MgGaRhO4 in P4122 | r²SCAN | 2p-projected electron count per O site in the occupied bands 5.0 | occupied O 2p band centre relative to the VBM -4.19 eV
SrCoNiSi2 in I-4m2, No. 119 | r²SCAN | magnitude of the Co quadrupole coupling constant 33.6 MHz | max. NQR freq. (Co) 7.21 MHz | EFG tensor eigenvalue Vzz for Ni -2.02 ×10²¹ V/m² | EFG asymmetry parameter η at the Ni site 0.00 | magnitude of the Ni quadrupole coupling constant 7.92 MHz | max. NQR freq. (Ni) 3.96 MHz
double perovskite Ba2SmSbO6(311) surface | r²SCAN (remark: may be polar) | surface energy per unit area 1.5 J m-2
SiO2 in Cm | HSE06 | calculated smallest direct band-gap energy Eg,dir 7.41 eV | bandgap calculated with spin–orbit coupling (SOC) 7.41 eV; vs lab value: SiO2 (P42/mnm): optical gap 8.75 eV (single crystal, 290 K, optical absorption threshold); SiO2 (amorphous, fused silica): band gap 8.7 eV